Calculated properties

Calculations on beta-barium orthotitanate with HSEsol yield a formation energy of -3.19 eV/atom. When Ba2TiO4 (P21/c) is measured, the formation enthalpy is -2243 kJ/mol, or -3.321 eV per atom.
With r2SCAN+rVV10, we obtain for orthorhombic CsErZnSe3 (Cmcm) a formation energy of -1.66 eV/atom.
Calculations on cubic ZnPb3Te4 (P-43m) with DFT-HSE06 yield a formation energy of -0.29 eV/atom.
With DFT-r2SCAN, we obtain for tetragonal Mg2Ir5PtB2 (P4/mbm) a formation energy of -0.38 eV/atom.
Calculations on orthorhombic ZrBeHg (Cmcm) with DFT-r2SCAN yield a formation energy of -0.24 eV/atom.
With PET-OMat-S (machine-learned potential), we obtain for orthorhombic Ti2I5Br (Amm2) (remark: doubtful: it includes the strain energy of another functional's geometry) a formation energy of -1.01 eV/atom.
With RPA@r2SCAN, we obtain for Au2AlBO4 (I-4) a formation energy of -1.53 eV/atom.
Calculations on orthorhombic Zr12In3Bi (Pmmm) with DFT-r2SCAN yield a formation energy of -0.28 eV/atom.
Calculations on monoclinic U2SOTe2 (P2_1/m) (2/2 superlattice) with DFT-PBEsol yield a formation energy of -1.44 eV/atom.
Calculations on rock-salt uranium antimonide with DFT-PBEsol yield a formation energy of 0.02 eV/atom. When it is measured, the formation enthalpy is -138.5 kJ/mol, or -0.7177 eV/atom (298.15 K, direct reaction calorimetry).
With r2SCAN+rVV10, we obtain for rhombohedral Rb4InNp3S8 (R-3m) a formation energy of -1.70 eV/atom.
Calculations on Hf2PdSi2 (C2/m) with DFT-r2SCAN yield a formation energy of -0.89 eV/atom.
With DFT-r2SCAN, we obtain for trigonal PbNb6S8 (P-3) a formation energy of -1.21 eV/atom.
Calculations on orthorhombic magnesium tungstate (Cmmm) with DFT-r2SCAN yield a formation energy of -2.50 eV/atom. When MgWO4 (P2/c) is measured, the formation enthalpy is -1516 kJ/mol (298 K).
With r2SCAN+U, we obtain for monoclinic YFe2O4 (C2/m) a formation energy of -2.40 eV/atom.
With r2SCAN+rVV10, we obtain for monoclinic Fr2AuOH (P2_1/m) a formation energy of -0.92 eV/atom.
Calculations on TaPt6Ga (Amm2) with OFR2 (remark: doubtful: it includes the strain energy of another functional's geometry) yield a formation energy of -0.60 eV/atom.
Calculations on triclinic CoRu11O48 (P1) with r2SCAN+rVV10 yield a formation energy of -0.61 eV/atom.
With DFT-PBEsol, we obtain for Ba3Ni2O6 (I4/mmm) a formation energy of -1.86 eV/atom.
Calculations on K2NpGeTe4 (P2/m) with r2SCAN+rVV10 yield a formation energy of -0.94 eV/atom.
Calculations on tetragonal RhPt3Zn4 (P4/mmm) with DFT-r2SCAN yield a formation energy of -0.59 eV/atom.
Calculations on monoclinic Sn2Cd3STe4 (C2/m) with DFT-PBEsol yield a formation energy of -0.30 eV/atom.
Calculations on tetragonal Y6InAgZn4 (I4/mmm) with r2SCAN+SOC yield a formation energy of -0.44 eV/atom.
Calculations on monoclinic NH4B3O5 (C2/c) with DFT-r2SCAN yield a formation energy of -1.76 eV/atom.